Calculated properties

Task: estimate the r2SCAN meta-GGA result for PbCd(BO₃)₂ in R3̄, #148.
Answer: formation energy relative to the convex hull 0.0 meV/atom, E_coh 5.23 eV per atom, ρ_calc 6.42 g/cm^3 and formation energy per atom including spin-orbit coupling -1.868 eV per atom

Q: What does r2SCAN+rVV10 give for Fr3P in P63/mmc?
A: The percentage of solar radiation absorbed by an opaque slab is 73 %, the fraction of daylight transmitted by a 10-nm-thick film is 55 %, the width of the hyperbolic region is 0.00 eV and the interband ε2 averaged over 800–2500 nm is 5.1.

Task: estimate the r2SCAN meta-GGA result for Y₂HfN₃ (yttrium hafnium nitride) in Immm, #71.
Answer: ρ(300 K) 16 μΩ·cm

Q: What does r2SCAN meta-GGA give for Mg5CdTe6 in P31m?
A: The wavenumber of the lowest-lying optical phonon at the Brillouin zone centre (negative if imaginary) is 38.38 1/cm, the mean electronic dielectric constant ε∞ is 5.270, the direction-averaged n(0) is 2.296 and the ne − no is 0.019.

Q: What does DFT (PBEsol) give for Cs₃LiMoWO₈ in P3m1, #156?
A: The conduction-band effective mass is 2.72 m₀.

Q: What does r2SCAN meta-GGA give for SrAg₂Al₅ intermetallic in Immm, #71?
A: The mean Bader effective charge QB of Sr is 1.36 e, the mean Bader effective charge QB of Ag is -2.24 e and the mean Bader effective charge QB of Al is 0.62 e.

Task: estimate the r2SCAN meta-GGA result for ScPdPtGa intermetallic in F4̄3m, #216.
Answer: shear modulus 27.0 GPa, Young's modulus 76.5 GPa, Poisson's ratio (μ) 0.42, ρ_calc 10.8 g/cm^3, bulk modulus 155 GPa and universal anisotropic index 3.3

Q: What does optB86b-vdW give for VPd intermetallic in P4/mmm, #123?
A: The heat of formation is -0.2 eV per atom.

Q: What does SevenNet-l3i5 (machine-learned potential) give for MgHg₃S₂Te₂ in Pm, #6?
A: The wavenumber of the lowest-lying optical phonon at the Brillouin zone centre (negative if imaginary) is 12.66 1/cm.

Task: estimate the r2SCAN+rVV10 result for glassy Ge₀.₂₈Sb₀.₁₉Te₀.₂₈Se₀.₂₅ (remark: a learned potential made the glass; this method failed its lab check; its conductivities tend to be low).
Answer: Allen–Feldman thermal conductivity κAF at T = 600 K 0.164 W/(m·K)

Task: estimate the r2SCAN+rVV10 result for glassy In₀.₉₁W₀.₀₉Ox (remark: a learned potential made the glass).
Answer: optical relative permittivity ε_opt 4.51 and static dielectric constant κ 17.7

Q: What does r2SCAN meta-GGA give for Na₂BeSiS₄ in I4̄, #82?
A: The average Bader volume of Na is 9.9 Å3, the average Bader volume of Be is 2.1 Å3, the average Bader volume of Si is 5.8 Å3 and the average Bader volume of S is 33.2 Å3.

Q: What does r2SCAN+rVV10 give for Rb₁₁SbTe₄ in I4/m, #87?
A: The V/N is 48 Å3/atom.

Q: What does HSE06 hybrid DFT give for HgMg₂S₂Se in R3m, #160?
A: The V/N is 25 Å3/atom.

Task: estimate the HSE06 + SOC result for holes in AgSnF₅ (silver tin fluoride) in C2/c, #15 (remark: The holes are so heavy that they may hop rather than move in bands, which the calculation assumes).
Answer: 900 K Seebeck coefficient when doped to 1e+18 carriers per cubic centimeter 866 μV/K, 900 K Seebeck coefficient when doped to 1e+19 carriers per cubic centimeter 668 μV/K, 900 K Seebeck coefficient when doped to 1e+20 carriers per cubic centimeter 469 μV/K and 900 K Seebeck coefficient when doped to 1e+21 carriers per cubic centimeter 270 μV/K

Q: What does r2SCAN meta-GGA give for ZrAu6In in C2/m?
A: The elastic constant C44 is 38.1 GPa, the elastic constant C55 is 28.4 GPa, the elastic constant C66 is 37.9 GPa, the elastic constant C15 is -13.5 GPa, the elastic constant C25 is -2.2 GPa and the elastic constant C35 is 6.9 GPa.

Q: What does HSE06 hybrid DFT give for Ti₂ZnGa intermetallic in I4/mmm, #139?
A: The V/N is 15 Å3/atom.

Q: What does r2SCAN meta-GGA give for Zr₂Co₁₂P₇ (zirconium cobalt phosphide) in P6̄, #174?
A: The elastic constant C11 is 400 GPa, the elastic constant C12 is 162 GPa, the elastic constant C13 is 150 GPa, the elastic constant C33 is 363 GPa and the elastic constant C44 is 123 GPa.

Q: What does HSE06 hybrid DFT give for ScSn₃C₃N in Pm, #6 (remark: without LO-TO splitting)?
A: The highest-frequency Γ mode without LO–TO splitting is 671 1/cm.

Q: What does r2SCAN meta-GGA give for the Ba₂TeF₂(103) surface in I4/mmm, #139?
A: The surface energy σ is 0.4 J m⁻².

Q: What does r2SCAN meta-GGA give for LuIr2 in Fd-3m?
A: The V/N is 17 Å3/atom.
Experiment gives it a volume of 17.25 Å³/atom (diffraction).

Task: estimate the HSE06 + SOC result for SnGe₄Te₄Se in R3m, #160.
Answer: Seebeck coefficient along a at zero doping and T = 300 K 241 μV/K, Seebeck coefficient along a at zero doping and T = 600 K 99 μV/K and Seebeck coefficient along a at zero doping and T = 900 K 48 μV/K

Task: estimate the HSE06 + SOC result for holes in InSe2 in C2/m.
Answer: 300 K Seebeck coefficient when doped to 1e+18 carriers per cubic centimeter 525 μV/K, 300 K Seebeck coefficient when doped to 1e+19 carriers per cubic centimeter 328 μV/K, 300 K Seebeck coefficient when doped to 1e+20 carriers per cubic centimeter 145 μV/K and 300 K Seebeck coefficient when doped to 1e+21 carriers per cubic centimeter 30 μV/K

Q: What does DFT (PBEsol) give for C substituting for As in GaAlAsSb in P-4m2 (1 in 8)?
A: The calculated widest DOS gap near the Fermi level EF is 0.230 eV and the calculated HOMO-LUMO energy gap ΔEHL is 0.000 eV.

Q: What does GAM give for Ge3Sn6C in R3m (at 6 GPa)?
A: The V/N is 27 Å3/atom.

Task: estimate the r2SCAN with HSE06 band edges result for a native La interstitial in La(CN₂)Cl in P2₁/m, #11.
Answer: zero-phonon line energy E_ZPL for capture of a hole by the defect with charge +2 2.90 eV, relaxation energy for hole capture in charge state +2 0.50 eV, avg. phonon energy (h⁺ capture at q = +2) 59 meV, lower bound on the electron–phonon coupling strength (Huang–Rhys S) for hole capture at defect charge +2 8.5, classical activation barrier to radiationless hole capture at a centre of charge +2 2.90 eV and emission peak energy for radiative hole capture in charge state +2 2.40 eV

Task: estimate the HSE06 hybrid DFT result for Nb₂MoO₈ (niobium molybdenum oxide) in Cmm2, #35 (at a pressure of 2.5 GPa).
Answer: conduction-band effective mass 1.38 m₀

Task: estimate the r2SCAN meta-GGA result for TiNiPtGa intermetallic in I4̄m2, #119.
Answer: Vzz(Ti) 1.22 ×10²¹ V/m², asymmetry parameter η of the Ti EFG tensor 0.00, magnitude of CQ(Ti) 7.29 MHz, highest Ti NQR frequency 1.56 MHz, Vzz(Ni) -4.28 ×10²¹ V/m² and asymmetry parameter η of the Ni EFG tensor 0.00

Task: estimate the r2SCAN with HSE06 band edges result for a vacant O site in double perovskite Sr₂CaMoO₆ (Wyck. 4e, frac. coords 0.36 0.23 0.05, defect's lowest-energy growth limit) (remark: further charges may be stable).
Answer: defect formation energy at the valence band maximum (q = +2) -5.33 eV and defect formation energy at the valence band maximum (q = +1) -2.68 eV

Task: estimate the r2SCAN meta-GGA result for Gd₂W₂O₉ (gadolinium tungsten oxide) in P1̄, #2 (for T = 300 K).
Answer: cubic anharmonic force as a percentage of the harmonic force at classical thermal displacements 14, percentage contribution of four-phonon processes to the scattering of heat-carrying phonons 5 and coherences' conductivity κC as a percentage of total lattice thermal conductivity 19

Task: estimate the r2SCAN+U result for AgCrF₅ (silver chromium fluoride) in C2/m, #12.
Answer: ΔE to next VB (same spin) 0.07 eV

Q: What does r2SCANh give for LuCoC2 in Amm2?
A: The magnetic moment is 0.0 μB per atom.